Values from experiment

HgCr2Se4 (Fd-3m, optical absorption edge at liquid helium temperature, 4.2 K) | measured | band gap 0.27 eV
MoTe2 (P63/mmc, 2H (alpha), scanning tunneling spectroscopy, 77 K) | measured | band gap 0.96 eV
Ni0.97Fe0.03O (R-3m, film, optical transmittance) | measured | band gap 3.58 eV
ZnP2 (P41212, indirect absorption edge, 300 K) | measured | band gap 2.14 eV